Simulation summary

[r2SCAN+rVV10] C13H15O4P [P21]: formation energy = -0.4 eV atom⁻¹
[DFT (r2SCAN)] HfTa2Fe3 [P4/mmm, tetragonal]: Im ε_inter at ħω = 0.5 eV = 56, Im ε_inter at ħω = 0.75 eV = 45, Im ε_inter at ħω = 1 eV = 36, Im ε_inter at ħω = 1.25 eV = 33, Im ε_inter at ħω = 1.5 eV = 29, Im ε_inter at ħω = 2 eV = 23
[DFT (r2SCAN)] CaPt3Al5 [Cmcm, orthorhombic]: average Bader volume of Ca = 15.3 Å^3, average Bader volume of Pt = 37.8 Å^3, average Bader volume of Al = 7.2 Å^3
[DFT (r2SCAN)] Y2Ni4AsP3 [P-4m2, tetragonal]: Im ε_inter at ħω = 3 eV = 13, Im ε_inter at ħω = 5 eV = 9.9
[r2SCAN+U] Gd2MnSbO7 [Imma]: magnitude of the Gd spin magnetic moment with spin-orbit coupling = 6.81 μB, magnitude of the Mn spin magnetic moment with spin-orbit coupling = 3.44 μB, total spin magnetization with SOC = 10.97 μB per formula unit
[MACE-MPA-0 (machine-learned potential)] Y3NiIn2Al3 [P-62m, hexagonal]: lowest zone-centre optic mode frequency (negative when imaginary) = 82.95 cm⁻¹
[DFT (r2SCAN)] BaIrGa4 [Pmma, orthorhombic]: elastic modulus c11 = 112 GPa, elastic modulus c12 = 57.8 GPa, elastic modulus c13 = 32.5 GPa, elastic modulus c22 = 120 GPa, elastic modulus c23 = 39.4 GPa, elastic modulus c33 = 84.2 GPa
[r2SCAN with HSE06 band edges] beta-CaB4O7, V_B, site 4b at 0.25 0.82 0.02, in the growth that favours it most (remark: further charges may be stable): formation energy (charge +3, Fermi level at VBM) = 2.13 eV, formation energy (charge +2, Fermi level at VBM) = 2.44 eV, formation energy (charge +1, Fermi level at VBM) = 3.41 eV, formation energy (charge 0, Fermi level at VBM) = 5.29 eV, formation energy (charge -1, Fermi level at VBM) = 6.98 eV, formation energy (charge -2, Fermi level at VBM) = 8.97 eV
[r2SCAN+rVV10] Rb12O5F2 [C2/m, monoclinic]: average volume per atom = 26 Å3/atom
[OFR2] W2Au [Cmme, orthorhombic]: net magnetic moment μ = 0.0 μ_B/atom
[DFT (r2SCAN)] LiNbAs2O7 [P1, triclinic]: average Bader volume of Li = 3.6 Å^3, average Bader volume of Nb = 9.5 Å^3, average Bader volume of As = 11.9 Å^3, average Bader volume of O = 15.5 Å^3
[DFT (r2SCAN)] La4As3O4 [Amm2, orthorhombic]: formation energy = -2.8 eV atom⁻¹
[DFT (r2SCAN)] HfZr2N3 [P-3m1, trigonal]: luminous transmittance T_lum for a 10 nm thin film = 63 %, width of the photon-energy range with hyperbolic dispersion = 0.00 eV, average interband contribution to Im(ε) in the 800–2500 nm range = 12
[DFT (r2SCAN)] MgRhGe2 [Cmcm, orthorhombic]: modulus of rigidity = 49.9 GPa, Young's modulus = 130 GPa, Poisson ratio = 0.30, density = 6.84 g/cm³, incompressibility K = 108 GPa, universal anisotropy = 0.67
[DFT (r2SCAN)] Zr2Cu3AuAl2 [P3m1]: 450 nm reflectance = 51 %, 550 nm reflectance = 50 %, 633 nm reflectance = 50 %, 650 nm reflectance = 49 %
[AM05] CoP [Pnma]: aggregate shear modulus = 123 GPa, Young's modulus of a randomly oriented polycrystal = 313 GPa, isotropic Poisson's ratio = 0.269, elastic stiffness constant C11 = 399 GPa, elastic stiffness constant C12 = 165 GPa, elastic stiffness constant C13 = 134 GPa
[hybrid DFT (HSE06)] Na2LuMoO4(PO4) [Ibca, orthorhombic], Nb_Mo: (1+/2+) charge transition level above the VBM = 1.43 eV, (1+/2+) charge transition level below the CBM = 4.28 eV, (1-/1+) charge transition level above the VBM = 1.75 eV, (1-/1+) charge transition level below the CBM = 3.96 eV
[hybrid DFT (HSE06)] yttrium gallium garnet (Y3Ga5O12), Ga_Y: (1+/2+) charge transition level above the VBM = 0.57 eV, (1+/2+) charge transition level below the CBM = 4.78 eV, (0/1+) charge transition level above the VBM = 0.68 eV, donor ionization energy (0/1+) = 4.67 eV, (2-/0) charge transition level above the VBM = 4.66 eV, (2-/0) charge transition level below the CBM = 0.69 eV
[r2SCAN+rVV10] NiTe2 [Fd-3m, cubic]: average volume per atom = 24 Å3/atom [observed: NiTe2 (P-3m1): volume = 22.94 Å³/atom (diffraction)]
[SevenNet-l3i5 (machine-learned potential)] CoNiAlSi2 [P2/m, monoclinic], 1 + 1 superlattice: bulk elastic modulus = 153 GPa
[DFT (r2SCAN)] Sr2YPt4Ga3 [P-4m2, tetragonal]: gallium 4p occupation number per atom = 2.4, occupied Ga 4p band center relative to the Fermi level = -3.09 eV
[DFT (r2SCAN)] PdTi2S4 [Fd-3m, cubic]: net magnetic moment μ = 0.0 μ_B/atom
[hybrid DFT (HSE06)] CuAl5(110) [Pmmm, orthorhombic], 11.2 Å film (remark: doubtful): density of electronic states g(E) within roughly 0.2 eV on either side of the Fermi level = 0.347 states/eV per atom
[rVV10] NbPt2S3Se3 [P3m1, trigonal]: elastic stiffness constant C33 = 38.87 GPa, elastic stiffness constant C44 = 19.88 GPa, Poisson's ratio (Voigt–Reuss–Hill average) = 0.248